Compound, Space group, Case, Method, Remark, Result, expt.
SnSi3(010) surface, "Imm2, orthorhombic", "6.6 Å slab, dangling bonds saturated with H", HSE06, -, calculated energy band gap 1.28 eV, -
CuTa2O6, P42/mnm, -, r2SCAN, -, magnetic moment per atom 0.00 μB/atom, -
RbCaAs, P4/nmm, -, perturbation theory (r²SCAN), -, ion-clamped dielectric constant passed to AMSET 5.2, -
GaAl3PAs2Sb, "P1, triclinic", -, r2SCAN, -, ΔHf -0.50 eV per atom, -
TaSe3, "P21/m, monoclinic", absolute temperature 300 K, r²SCAN+rVV10, "metallic, and in good metals electrons carry most of the heat; the lattice part leaves out scattering by electrons, so may be too high", lattice thermal conductivity 4.0 W/(m K); isotope-pure lattice thermal conductivity (LTC) 4.1 W/(m K); phonon thermal conductivity for a grain size of 100 nm 2.4 W/(m K); thermal diffusivity due to phonons 2.2 mm²/s; isochoric heat capacity per unit volume 1.81 MJ/(m³ K); heat-capacity-weighted mean anharmonic linewidth relative to frequency (%) 1.0, -
BiY6Se5(010) surface, "C2/m, monoclinic", 12.3 Å slab, PBEsol, -, work function Φ 2.84 eV, -
rock-salt LaSb, -, -, PBE, -, ΔHf -1.27 eV per atom, formation enthalpy = -70.8 kcal/mol (NaCl type)
Nb3P, "P42/n, tetragonal", -, r2SCAN, -, PDOS(EF) of niobium 4d orbitals per eV per atom of Nb 0.72; PDOS(EF) of phosphorus 3p orbitals per eV per atom of P 0.097, -
PbGeSeO6, P312, -, MS2, -, volume 12.9 A^3/atom, -
KPaSe2S, P4/mmm, -, r²SCAN+rVV10, -, occupied Se 4p band center relative to the valence band maximum -2.07 eV; occupation n_3p per S atom 4.4; occupied S 3p band center relative to the valence band maximum -2.47 eV, -
Pd16Hf5ScSi7, "Pmm2, orthorhombic", carbon interstitial, r2SCAN, -, single-atom carbon binding energy in the host 1.74 eV; ΔV on adding one C atom -0.2 Å³; net cell magnetic moment change ΔM for one added C atom 0.00 μ_B, -
AuRb2HCl6, "I4/mmm, tetragonal", -, r²SCAN+rVV10, -, occupation n_4p per Rb atom 6.0; occupied Rb 4p band center relative to the valence band maximum -9.02 eV; occupation n_5d per Au atom 9.0; occupied Au 5d band center relative to the valence band maximum -3.75 eV; occupation n_1s per H atom 0.5; occupied H 1s band center relative to the valence band maximum -4.84 eV, -
ReTe2, P-1, -, r²SCAN + spin-orbit coupling, "The undoped crystal's own electrons and holes change the coefficient by 10 μV/K or more up to 10¹⁹ per cm³ at 600 K and up to 10²⁰ at 900 K, and the second set's often at heavier doping and lower temperature too. Those values hang on the gap, and on giving electrons and holes the same relaxation time. r2SCAN usually makes a gap too narrow. HSE06 gives these bands a gap of 0.81 eV", "undoped Seebeck coefficient along the best-conducting direction at 300 K 208 μV K⁻¹; undoped Seebeck coefficient along the best-conducting direction at 600 K 158 μV K⁻¹; undoped Seebeck coefficient along the best-conducting direction at 900 K 125 μV K⁻¹; S (undoped, second-best conducting axis, 300 K) 297 μV K⁻¹; S (undoped, second-best conducting axis, 600 K) 146 μV K⁻¹; S (undoped, second-best conducting axis, 900 K) 134 μV K⁻¹", -
LiGa(SeO3)2, I-42d, -, r2SCAN, -, Froehlich coupling parameter of the electron polaron 5.00; polaron binding energy E_pol (electron) 343 meV; αh 12.5; effective longitudinal optical phonon frequency 64 meV, -
AgAlSe2, Pna21, -, HSE06, -, volume 24.9 A^3/atom, AgAlSe2 (I-42d): volume = 23.83 Å³/atom (diffraction)
Ga2AgMg3Y3, "P-62m, hexagonal", -, r2SCAN, -, zz component of the Ag electric-field-gradient tensor in its principal axis system 2.08 ×10²¹ V/m²; η of the EFG at Ag 0.00; zz component of the Ga electric-field-gradient tensor in its principal axis system -4.21 ×10²¹ V/m²; η of the EFG at Ga 0.00; magnitude of e²qQ/h at the Ga site 17.4 MHz; highest NQR transition frequency for Ga 8.70 MHz, -
ZnMoTeO6, P21212, "Ho on Te's site, in the growth that favours it most", r²SCAN+rVV10 with HSE06 band edges, -, "formation energy (charge 0, Fermi level at VBM) 2.54 eV; formation energy (charge -1, Fermi level at VBM) 3.91 eV", -
Fe2TaHf, "P4/mmm, tetragonal", -, r2SCAN, -, calculated band gap with SOC 0.00 eV, -
HgMg3O4, "Pmn21, orthorhombic", absolute temperature 300 K, r2SCAN, -, lattice thermal conductivity 11 W/(m K); isotope-pure lattice thermal conductivity (LTC) 11 W/(m K); phonon thermal conductivity for a grain size of 100 nm 6.4 W/(m K); thermal diffusivity due to phonons 4.5 mm²/s; isochoric heat capacity per unit volume 2.44 MJ/(m³ K); heat-capacity-weighted mean anharmonic linewidth relative to frequency (%) 1.1, -
Cu2Mg2Ba3P4, "P-3m1, trigonal", -, PBEsol, -, lattice parameter a 4.228 Å; c lattice constant 16.55 Å; density ρ 4.611 g/cc; mean nearest-neighbour distance 2.705 Å, -
scheelite-type BaWO4, I41/a, "(001) surface, ending in 2 O over BaW, from the bulk band edges", HSE06, -, surface IP 8.11 eV, -
CrF3, "R-3c, rhombohedral", -, r²SCAN+rVV10, -, calculated energy band gap 3.05 eV, -
HfSSe, "P3m1, trigonal", -, rVV10, -, D(E) averaged from about 0.4 eV below to about 0.4 eV above EF 0.264 states/eV per atom, -
CdCsAs3O6, "R3, rhombohedral", -, LDA, -, calculated lowest direct bandgap 2.561 eV, -
ZrAlCuS4, "Imma, orthorhombic", electron transport, r²SCAN + spin-orbit coupling, "The undoped crystal's own electrons and holes change the coefficient by 10 μV/K or more up to 10¹⁸ per cm³ at 300 K, up to 10¹⁹ at 600 K and up to 10¹⁹ at 900 K, and the second set's often at heavier doping and lower temperature too. Those values hang on the gap, and on giving electrons and holes the same relaxation time. r2SCAN usually makes a gap too narrow. HSE06 gives these bands a gap of 0.86 eV", thermopower at 900 K for a doping level of 1e+18 cm⁻³ -52 μV K⁻¹; thermopower at 900 K for a doping level of 1e+19 cm⁻³ -93 μV K⁻¹; thermopower at 900 K for a doping level of 1e+20 cm⁻³ -146 μV K⁻¹, -
Ti2AlN/Si(110) metal-semiconductor junction, -, -, r2SCAN, -, interface energy -0.55 J/m², -
HfSr2O4, "P42/ncm, tetragonal", neutral hafnium vacancy defect, r2SCAN, -, vacancy-induced change in total magnetic moment 0.00 μ_B, -
MgBeSn2P4, I-4, -, r2SCAN, -, shear modulus G 39 GPa; E 99 GPa, -
NbPN3, "Amm2, orthorhombic", -, r2SCAN, -, PDOS(EF) of niobium 4d orbitals per eV per atom of Nb 0.59; PDOS(EF) of phosphorus 3p orbitals per eV per atom of P 0.018; PDOS(EF) of nitrogen 2p orbitals per eV per atom of N 0.022, -
FeVO4, Cmcm, -, r²SCAN+U, -, density ρ 3.96 g/cc; decomposition energy ΔEd (compound minus competing phases) 4 meV/atom, FeVO4 (phase not stated): density = 3.65 g/cm³ (crystalline phase)
Be2Gd2GeO7, "P-421m, tetragonal", -, r²SCAN and HSE06, signs depend on the cell's orientation, e14 component of the piezoelectric stress tensor 0.23 C/m2; e36 component of the piezoelectric stress tensor 0.20 C/m2, -
CrLiP2O7, "P21, monoclinic", -, r²SCAN+U, -, ΔHf -2.54 eV per atom, -